GaAl(BO3)2 (space group R-3, no. 148) | r²SCAN (remark: without LO-TO splitting) | top zone-centre optical mode 1260 cm⁻¹
CuInCl4 (space group I-4) | HSE06 (remark: doubtful: it relaxed to a cell whose proportions differ from the given one's by over 8%; without LO-TO splitting) | top zone-centre optical mode 315 cm⁻¹
B2 iron monosilicide, +1% biaxial strain in the (001) plane | PBEsol (remark: without LO-TO splitting) | top zone-centre optical mode 315 cm⁻¹; vs observed: unstrained FeSi (cubic, P213): highest zone-centre phonon 466 cm⁻¹ (single crystal, 20 K, infrared reflectivity with Kramers-Kronig analysis)
Ta2Nb2AsP3 (space group Pmm2, no. 25) | PET-OMat-S (machine-learned potential) (remark: without LO-TO splitting) | top zone-centre optical mode 379 cm⁻¹
CaSn2Br6 (space group R-3m, no. 166) | rVV10 (remark: without LO-TO splitting) | top zone-centre optical mode 222 cm⁻¹
Mg2AuGaSe4 (space group I-42m, no. 121) | r2SCAN+rVV10 (remark: has imaginary modes; without LO-TO splitting) | top zone-centre optical mode 290 cm⁻¹
γ-indium monoselenide (space group R3m, no. 160) | LDA (remark: without LO-TO splitting) | top zone-centre optical mode 227 cm⁻¹; vs observed: highest zone-centre phonon 227 cm⁻¹ (gamma (layered), Raman)
PbZnSe2 (space group Cm, no. 8), on the lattice of CdZnSe2 | PBEsol (remark: without LO-TO splitting) | top zone-centre optical mode 264 cm⁻¹
ordered Pd4Te0.5S0.5 (space group P-4, no. 81) | CHGNet 0.3.0 (machine-learned potential) (remark: without LO-TO splitting) | top zone-centre optical mode 239 cm⁻¹
Sc3AgAl2 (space group P4/mmm, no. 123) | HSE06 (remark: without LO-TO splitting) | top zone-centre optical mode 287 cm⁻¹
MnIr3Al2 (space group P-3m1, no. 164) | MACE-MPA-0 (machine-learned potential) (remark: without LO-TO splitting) | top zone-centre optical mode 314 cm⁻¹
Au2Ge2BiSb (space group Pm, no. 6) | r²SCAN (remark: without LO-TO splitting) | top zone-centre optical mode 150 cm⁻¹
ordered In0.8Ga0.2P (space group I-4, no. 82), -4.5% uniaxial strain along [100], other dimensions held | MACE-MPA-0 (machine-learned potential) (remark: without LO-TO splitting) | top zone-centre optical mode 349 cm⁻¹
MgGeO2 (space group I4mm, no. 107) | MACE-MPA-0+D3(BJ) (machine-learned potential) (remark: without LO-TO splitting) | top zone-centre optical mode 578 cm⁻¹
Hg2Zn2STe3 (space group Pm, no. 6), at 4 GPa | r²SCAN (remark: without LO-TO splitting) | top zone-centre optical mode 268 cm⁻¹
Mn2CrGeS6 (space group R3, no. 146) | r²SCAN (remark: without LO-TO splitting) | top zone-centre optical mode 324 cm⁻¹
Ag4FeF8 (space group C2/m) | r2SCAN+U (remark: has imaginary modes; without LO-TO splitting) | top zone-centre optical mode 485 cm⁻¹
Th2N2Se (space group P-3m1, no. 164), +2% uniaxial strain along [1-100] | PBEsol (remark: without LO-TO splitting) | top zone-centre optical mode 488 cm⁻¹
LaFe2Ge2 (space group I4/mmm, no. 139), +0.8% uniaxial strain along [100] | HSE06 (remark: without LO-TO splitting) | top zone-centre optical mode 336 cm⁻¹
ScAgZnAl (space group F-43m), +2% biaxial strain in the (001) plane | HSE06 (remark: without LO-TO splitting) | top zone-centre optical mode 248 cm⁻¹
Al4NAsSb2 (space group P3m1, no. 156) | PET-OMat-S (machine-learned potential) (remark: without LO-TO splitting) | top zone-centre optical mode 668 cm⁻¹
SmRhO3 (space group Pnma) | r²SCAN (remark: without LO-TO splitting) | top zone-centre optical mode 621 cm⁻¹
RbMgBi (space group P4/nmm), -2.25% biaxial strain in the (110) plane, other dimensions held | HSE06 (remark: without LO-TO splitting) | top zone-centre optical mode 252 cm⁻¹
CoTi4(PO4)6 (space group R-3, no. 148) | r2SCAN+U (remark: without LO-TO splitting) | top zone-centre optical mode 1266 cm⁻¹
TbInO3 (space group P63cm) | r²SCAN (remark: without LO-TO splitting) | top zone-centre optical mode 643 cm⁻¹; vs observed: highest zone-centre phonon 609.8 cm⁻¹ (hexagonal ferroelectric, single crystal, 20 K, polarized Raman scattering)
ZnVO3 (space group Cmcm, no. 63) | PET-OMat-S (machine-learned potential) (remark: without LO-TO splitting) | top zone-centre optical mode 936 cm⁻¹
V3Ru2 (space group P4/mmm, no. 123) | SevenNet-0 (machine-learned potential) (remark: without LO-TO splitting) | top zone-centre optical mode 256 cm⁻¹
Bi2Sn2Te5 (space group P-3m1, no. 164) | r2SCAN+rVV10 (remark: without LO-TO splitting) | top zone-centre optical mode 160 cm⁻¹
kesterite CZTS | r²SCAN (remark: without LO-TO splitting) | top zone-centre optical mode 344 cm⁻¹; vs observed: highest zone-centre phonon 352 cm⁻¹ (single crystal, polarised Raman scattering)
hafnium ditelluride (space group R-3m, no. 166) | rVV10 (remark: without LO-TO splitting) | top zone-centre optical mode 175 cm⁻¹
BaYBi (space group I4/mmm, no. 139) | PET-OMAD-S (machine-learned potential) (remark: without LO-TO splitting) | top zone-centre optical mode 148 cm⁻¹
Mg5Au3 (space group Cmmm, no. 65) | PET-OMat-S (machine-learned potential) (remark: without LO-TO splitting) | top zone-centre optical mode 316 cm⁻¹